{"formula": "rhombohedral GaAlN2", "sg": "R3m, #160", "xc": "PET-OMAD-S (machine-learned potential)", "min. optical phonon freq. at Γ (imag. as negative) [cm⁻¹]": 173.9, "mean linear expansion coefficient α at 300 K [ppm/K]": 3.699, "linear thermal expansion coefficient perpendicular to the c axis at 300 K [ppm/K]": 3.722, "αc at 300 K [ppm/K]": 3.653, "thermodynamic Grüneisen parameter γth at 300 K": 0.825, "Cp(300 K) [J/(mol K)]": 66.80}
{"formula": "TiSiSe", "sg": "P4/nmm", "xc": "PET-OMAD-S (machine-learned potential)", "min. optical phonon freq. at Γ (imag. as negative) [cm⁻¹]": 131.5, "mean linear expansion coefficient α at 300 K [ppm/K]": 10.22, "linear thermal expansion coefficient perpendicular to the c axis at 300 K [ppm/K]": 11.75, "αc at 300 K [ppm/K]": 7.169, "thermodynamic Grüneisen parameter γth at 300 K": 1.487, "Cp(300 K) [J/(mol K)]": 67.53}
{"formula": "rhombohedral Ca2PI", "sg": "R-3m, #166", "xc": "PET-OMAD-S (machine-learned potential)", "min. optical phonon freq. at Γ (imag. as negative) [cm⁻¹]": 68.02, "mean linear expansion coefficient α at 300 K [ppm/K]": 23.26, "linear thermal expansion coefficient perpendicular to the c axis at 300 K [ppm/K]": 10.19, "αc at 300 K [ppm/K]": 49.38, "thermodynamic Grüneisen parameter γth at 300 K": 1.695, "Cp(300 K) [J/(mol K)]": 97.80}
{"formula": "hexagonal Ru3Ni", "sg": "P-6m2, #187", "xc": "PET-OMAD-S (machine-learned potential)", "min. optical phonon freq. at Γ (imag. as negative) [cm⁻¹]": 130.3, "mean linear expansion coefficient α at 300 K [ppm/K]": 7.110, "linear thermal expansion coefficient perpendicular to the c axis at 300 K [ppm/K]": 5.564, "αc at 300 K [ppm/K]": 10.20, "thermodynamic Grüneisen parameter γth at 300 K": 2.055, "Cp(300 K) [J/(mol K)]": 93.48}
{"formula": "L21 TiCu2Al", "case": "at 8 GPa", "xc": "PET-OMAD-S (machine-learned potential)", "min. optical phonon freq. at Γ (imag. as negative) [cm⁻¹]": 151.3, "mean linear expansion coefficient α at 300 K [ppm/K]": 11.15, "thermodynamic Grüneisen parameter γth at 300 K": 1.867, "Cp(300 K) [J/(mol K)]": 92.40, "entropy (298.15 K) [J/(mol K)]": 115.04}
{"formula": "wurtzite MgTe", "sg": "P63mc, #186", "xc": "DFT-PBEsol", "min. optical phonon freq. at Γ (imag. as negative) [cm⁻¹]": 36.29, "mean linear expansion coefficient α at 300 K [ppm/K]": 3.164, "linear thermal expansion coefficient perpendicular to the c axis at 300 K [ppm/K]": 4.363, "αc at 300 K [ppm/K]": 0.764, "thermodynamic Grüneisen parameter γth at 300 K": 0.295, "Cp(300 K) [J/(mol K)]": 47.02}
{"formula": "layered LiCoO2", "sg": "R-3m, #166", "xc": "PET-OMAD-S (machine-learned potential)", "min. optical phonon freq. at Γ (imag. as negative) [cm⁻¹]": 245.7, "mean linear expansion coefficient α at 300 K [ppm/K]": 12.67, "linear thermal expansion coefficient perpendicular to the c axis at 300 K [ppm/K]": 9.525, "αc at 300 K [ppm/K]": 18.95, "thermodynamic Grüneisen parameter γth at 300 K": 1.500, "Cp(300 K) [J/(mol K)]": 73.48, "expt.": "linear thermal expansion coefficient 13 10⁻⁶/K (polycrystal, 95% dense, 323 to 673 K, dilatometry), heat capacity 71.56 J/(mol K) (298.15 K, adiabatic calorimetry)"}
{"formula": "Heusler LiIrGa2", "xc": "DFT-PBEsol", "min. optical phonon freq. at Γ (imag. as negative) [cm⁻¹]": 149.2, "mean linear expansion coefficient α at 300 K [ppm/K]": 12.80, "thermodynamic Grüneisen parameter γth at 300 K": 1.915, "Cp(300 K) [J/(mol K)]": 94.08, "entropy (298.15 K) [J/(mol K)]": 132.08}
{"formula": "YAl2", "sg": "Fd-3m", "xc": "PET-OMAD-S (machine-learned potential)", "min. optical phonon freq. at Γ (imag. as negative) [cm⁻¹]": 146.7, "mean linear expansion coefficient α at 300 K [ppm/K]": 12.01, "thermodynamic Grüneisen parameter γth at 300 K": 1.386, "Cp(300 K) [J/(mol K)]": 70.17, "entropy (298.15 K) [J/(mol K)]": 87.63}
{"formula": "monoclinic Ga2S3", "sg": "Cc, #9", "xc": "PET-OMAD-S (machine-learned potential)", "min. optical phonon freq. at Γ (imag. as negative) [cm⁻¹]": 69.85, "mean linear expansion coefficient α at 300 K [ppm/K]": 14.71, "thermodynamic Grüneisen parameter γth at 300 K": 0.790, "Cp(300 K) [J/(mol K)]": 112.55, "entropy (298.15 K) [J/(mol K)]": 145.00, "expt.": "heat capacity 112.6 J/(mol K) (monoclinic ordered metal-deficient zinc blende, powder, 298 K, Tian-Calvet and relaxation calorimetry), standard entropy 139.8 J/(mol K) (298 K)"}
{"formula": "cubic MgAg2In", "sg": "Fm-3m, #225", "xc": "DFT-PBEsol", "min. optical phonon freq. at Γ (imag. as negative) [cm⁻¹]": 86.29, "mean linear expansion coefficient α at 300 K [ppm/K]": 23.00, "thermodynamic Grüneisen parameter γth at 300 K": 2.607, "Cp(300 K) [J/(mol K)]": 102.28, "entropy (298.15 K) [J/(mol K)]": 174.84}
{"formula": "antifluorite Na2O", "case": "at 2.5 GPa", "xc": "PET-OMAD-S (machine-learned potential)", "min. optical phonon freq. at Γ (imag. as negative) [cm⁻¹]": 253.0, "mean linear expansion coefficient α at 300 K [ppm/K]": 25.79, "thermodynamic Grüneisen parameter γth at 300 K": 1.691, "Cp(300 K) [J/(mol K)]": 68.67, "entropy (298.15 K) [J/(mol K)]": 72.00, "expt.": "Na2O (C1 type, Fm-3m) at ambient pressure: heat capacity 68.2 J/(mol K) (298 K); Na2O (Fm-3m) at ambient pressure: standard entropy 75.04 J/(mol K) (298 K)"}
{"formula": "cubic NaAg2", "sg": "Fd-3m, #227", "xc": "PET-OMAD-S (machine-learned potential)", "min. optical phonon freq. at Γ (imag. as negative) [cm⁻¹]": 53.95, "mean linear expansion coefficient α at 300 K [ppm/K]": 18.84, "thermodynamic Grüneisen parameter γth at 300 K": 1.565, "Cp(300 K) [J/(mol K)]": 74.67, "entropy (298.15 K) [J/(mol K)]": 126.57}
{"formula": "tetragonal InGa2Sb3", "sg": "I-4m2, #119", "xc": "PET-OMAD-S (machine-learned potential)", "min. optical phonon freq. at Γ (imag. as negative) [cm⁻¹]": 41.37, "mean linear expansion coefficient α at 300 K [ppm/K]": 6.268, "thermodynamic Grüneisen parameter γth at 300 K": 0.645, "Cp(300 K) [J/(mol K)]": 144.42, "entropy (298.15 K) [J/(mol K)]": 247.80}
{"formula": "cubic PtAs2", "sg": "Pa-3, #205", "xc": "DFT-PBEsol", "min. optical phonon freq. at Γ (imag. as negative) [cm⁻¹]": 101.0, "mean linear expansion coefficient α at 300 K [ppm/K]": 6.636, "thermodynamic Grüneisen parameter γth at 300 K": 1.453, "Cp(300 K) [J/(mol K)]": 69.87, "entropy (298.15 K) [J/(mol K)]": 89.07}
{"formula": "wurtzite BP", "xc": "DFT-PBEsol", "min. optical phonon freq. at Γ (imag. as negative) [cm⁻¹]": 209.6, "mean linear expansion coefficient α at 300 K [ppm/K]": 2.791, "linear thermal expansion coefficient perpendicular to the c axis at 300 K [ppm/K]": 2.715, "αc at 300 K [ppm/K]": 2.944, "thermodynamic Grüneisen parameter γth at 300 K": 0.674, "Cp(300 K) [J/(mol K)]": 29.40, "expt.": "BP (F-43m): linear thermal expansion coefficient 2.9 10⁻⁶/K (300 K), heat capacity 29.6 J/(mol K) (300 K); BP (zincblende, F-43m): linear thermal expansion coefficient 3.65 10⁻⁶/K"}
{"formula": "cubic LiPtGa2", "sg": "Fm-3m, #225", "xc": "PET-OMAD-S (machine-learned potential)", "min. optical phonon freq. at Γ (imag. as negative) [cm⁻¹]": 137.7, "mean linear expansion coefficient α at 300 K [ppm/K]": 15.91, "thermodynamic Grüneisen parameter γth at 300 K": 1.951, "Cp(300 K) [J/(mol K)]": 94.76, "entropy (298.15 K) [J/(mol K)]": 136.76}
{"formula": "rutile IrO2", "case": "at 9 GPa", "xc": "PET-OMAD-S (machine-learned potential)", "min. optical phonon freq. at Γ (imag. as negative) [cm⁻¹]": 136.6, "mean linear expansion coefficient α at 300 K [ppm/K]": 1.693, "thermodynamic Grüneisen parameter γth at 300 K": 0.593, "Cp(300 K) [J/(mol K)]": 50.55, "entropy (298.15 K) [J/(mol K)]": 48.51, "expt.": "IrO2 (P42/mnm) at ambient pressure: linear thermal expansion coefficient 1.7 10⁻⁶/K (along c, 300 K), heat capacity 57.3 J/(mol K) (298 K); IrO2 (tetragonal, P42/mnm) at ambient pressure: standard entropy 51 J/(mol K) (298 K)"}
{"formula": "tetragonal LaNi2Si2", "sg": "I4/mmm, #139", "xc": "PET-OMAD-S (machine-learned potential)", "min. optical phonon freq. at Γ (imag. as negative) [cm⁻¹]": 118.1, "mean linear expansion coefficient α at 300 K [ppm/K]": 12.11, "thermodynamic Grüneisen parameter γth at 300 K": 1.782, "Cp(300 K) [J/(mol K)]": 116.10, "entropy (298.15 K) [J/(mol K)]": 150.70}
{"formula": "trigonal GaB2P3", "sg": "P3m1, #156", "xc": "PET-OMAD-S (machine-learned potential)", "min. optical phonon freq. at Γ (imag. as negative) [cm⁻¹]": 102.9, "mean linear expansion coefficient α at 300 K [ppm/K]": 3.442, "linear thermal expansion coefficient perpendicular to the c axis at 300 K [ppm/K]": 4.572, "αc at 300 K [ppm/K]": 1.184, "thermodynamic Grüneisen parameter γth at 300 K": 0.598, "Cp(300 K) [J/(mol K)]": 107.82}
{"formula": "AlB2-type NbB2", "sg": "P6/mmm", "case": "at 6 GPa", "xc": "DFT-PBEsol", "min. optical phonon freq. at Γ (imag. as negative) [cm⁻¹]": 450.6, "mean linear expansion coefficient α at 300 K [ppm/K]": 5.038, "linear thermal expansion coefficient perpendicular to the c axis at 300 K [ppm/K]": 2.717, "αc at 300 K [ppm/K]": 9.681, "thermodynamic Grüneisen parameter γth at 300 K": 1.651, "Cp(300 K) [J/(mol K)]": 48.48, "expt.": "NbB2 (P6/mmm) at ambient pressure: linear thermal expansion coefficient 8 10⁻⁶/K (300 to 1300 K), linear thermal expansion coefficient 5.51 10⁻⁶/K (polycrystal, in the basal plane, 298 to 1023 K, high-temperature X-ray diffraction), linear thermal expansion coefficient 9.21 10⁻⁶/K (polycrystal, along c, 298 to 1023 K, high-temperature X-ray diffraction), heat capacity 47.78 J/(mol K)"}
{"formula": "cubic KTaO3", "case": "at 4 GPa", "xc": "PET-OMAD-S (machine-learned potential)", "min. optical phonon freq. at Γ (imag. as negative) [cm⁻¹]": 130.7, "mean linear expansion coefficient α at 300 K [ppm/K]": 4.510, "thermodynamic Grüneisen parameter γth at 300 K": 1.056, "Cp(300 K) [J/(mol K)]": 101.00, "entropy (298.15 K) [J/(mol K)]": 109.40, "expt.": "KTaO3 (Pm-3m) at ambient pressure: heat capacity 100 J/(mol K) (powder, 303.15 K, differential scanning calorimetry); KTaO3 (cubic perovskite, Pm-3m) at ambient pressure: linear thermal expansion coefficient 6.7 10⁻⁶/K (single crystal), Grüneisen parameter 1.4 (298 K)"}
{"formula": "tetragonal Ta2Be", "sg": "I4/mcm, #140", "xc": "DFT-PBEsol", "min. optical phonon freq. at Γ (imag. as negative) [cm⁻¹]": 95.98, "mean linear expansion coefficient α at 300 K [ppm/K]": 6.461, "thermodynamic Grüneisen parameter γth at 300 K": 1.538, "Cp(300 K) [J/(mol K)]": 65.25, "entropy (298.15 K) [J/(mol K)]": 86.07}
{"formula": "D022 TaAl3", "sg": "I4/mmm, #139", "xc": "DFT-PBEsol", "min. optical phonon freq. at Γ (imag. as negative) [cm⁻¹]": 162.7, "mean linear expansion coefficient α at 300 K [ppm/K]": 8.771, "linear thermal expansion coefficient perpendicular to the c axis at 300 K [ppm/K]": 8.384, "αc at 300 K [ppm/K]": 9.545, "thermodynamic Grüneisen parameter γth at 300 K": 1.560, "Cp(300 K) [J/(mol K)]": 89.28, "expt.": "linear thermal expansion coefficient 11.7 10⁻⁶/K"}
{"formula": "tetragonal BAlN2", "sg": "P-4m2, #115", "xc": "PET-OMAD-S (machine-learned potential)", "min. optical phonon freq. at Γ (imag. as negative) [cm⁻¹]": 406.6, "mean linear expansion coefficient α at 300 K [ppm/K]": 3.308, "linear thermal expansion coefficient perpendicular to the c axis at 300 K [ppm/K]": 5.515, "αc at 300 K [ppm/K]": -1.107, "thermodynamic Grüneisen parameter γth at 300 K": 0.956, "Cp(300 K) [J/(mol K)]": 52.68}
{"formula": "TiO2(B) (TiO2)", "sg": "C2/m, #12", "xc": "DFT-PBEsol", "min. optical phonon freq. at Γ (imag. as negative) [cm⁻¹]": 120.2, "mean linear expansion coefficient α at 300 K [ppm/K]": 3.518, "thermodynamic Grüneisen parameter γth at 300 K": 0.789, "Cp(300 K) [J/(mol K)]": 55.83, "entropy (298.15 K) [J/(mol K)]": 50.88, "expt.": "TiO2 (phase not stated): standard entropy 50.6 J/(mol K) (298 K); TiO2 (rutile, P42/mnm): linear thermal expansion coefficient 8.3 10⁻⁶/K (commercial ceramic), Grüneisen parameter 1.72 (298 K, thermal, from Hill average bulk modulus, ultrasonic pulse), heat capacity 55 J/(mol K) (298 K)"}
{"formula": "hexagonal SiSn", "sg": "P-6m2, #187", "xc": "PET-OMAD-S (machine-learned potential)", "min. optical phonon freq. at Γ (imag. as negative) [cm⁻¹]": 45.21, "mean linear expansion coefficient α at 300 K [ppm/K]": 5.243, "linear thermal expansion coefficient perpendicular to the c axis at 300 K [ppm/K]": 5.678, "αc at 300 K [ppm/K]": 4.373, "thermodynamic Grüneisen parameter γth at 300 K": 0.646, "Cp(300 K) [J/(mol K)]": 45.04}
{"formula": "fluorite-type ScH2", "sg": "Fm-3m, #225", "xc": "DFT-PBEsol", "min. optical phonon freq. at Γ (imag. as negative) [cm⁻¹]": 1022, "mean linear expansion coefficient α at 300 K [ppm/K]": 6.086, "thermodynamic Grüneisen parameter γth at 300 K": 0.990, "Cp(300 K) [J/(mol K)]": 30.39, "entropy (298.15 K) [J/(mol K)]": 28.089}
{"formula": "scheelite-type BaMoO4", "sg": "I41/a", "xc": "PET-OMAD-S (machine-learned potential)", "min. optical phonon freq. at Γ (imag. as negative) [cm⁻¹]": 74.23, "mean linear expansion coefficient α at 300 K [ppm/K]": 14.08, "thermodynamic Grüneisen parameter γth at 300 K": 1.271, "Cp(300 K) [J/(mol K)]": 119.16, "entropy (298.15 K) [J/(mol K)]": 153.54, "expt.": "linear thermal expansion coefficient 8.53 10⁻⁶/K (powder, 298 to 1273 K, high-temperature X-ray diffraction), heat capacity 114.7 J/(mol K) (298 K), standard entropy 152.7 J/(mol K) (298.15 K, low-temperature calorimetry)"}
{"formula": "AuCu3-type ScIn3", "sg": "Pm-3m, #221", "xc": "PET-OMAD-S (machine-learned potential)", "min. optical phonon freq. at Γ (imag. as negative) [cm⁻¹]": 89.96, "mean linear expansion coefficient α at 300 K [ppm/K]": 14.90, "thermodynamic Grüneisen parameter γth at 300 K": 1.536, "Cp(300 K) [J/(mol K)]": 99.00, "entropy (298.15 K) [J/(mol K)]": 167.44}
{"formula": "hexagonal LaScO3", "sg": "P-6m2, #187", "xc": "PET-OMAD-S (machine-learned potential)", "min. optical phonon freq. at Γ (imag. as negative) [cm⁻¹]": 127.8, "mean linear expansion coefficient α at 300 K [ppm/K]": 12.16, "linear thermal expansion coefficient perpendicular to the c axis at 300 K [ppm/K]": 13.91, "αc at 300 K [ppm/K]": 8.654, "thermodynamic Grüneisen parameter γth at 300 K": 2.381, "Cp(300 K) [J/(mol K)]": 106.70}
{"formula": "rutile-type SiO2", "xc": "DFT-PBEsol", "min. optical phonon freq. at Γ (imag. as negative) [cm⁻¹]": 216.4, "mean linear expansion coefficient α at 300 K [ppm/K]": 4.225, "linear thermal expansion coefficient perpendicular to the c axis at 300 K [ppm/K]": 5.427, "αc at 300 K [ppm/K]": 1.821, "thermodynamic Grüneisen parameter γth at 300 K": 1.216, "Cp(300 K) [J/(mol K)]": 42.54, "expt.": "linear thermal expansion coefficient 8 10⁻⁶/K (stishovite, along a, 291 to 773 K), linear thermal expansion coefficient 4.1 10⁻⁶/K (stishovite, along c, 298 to 673 K), Grüneisen parameter 1.2 (stishovite), heat capacity 42.3 J/(mol K) (stishovite)"}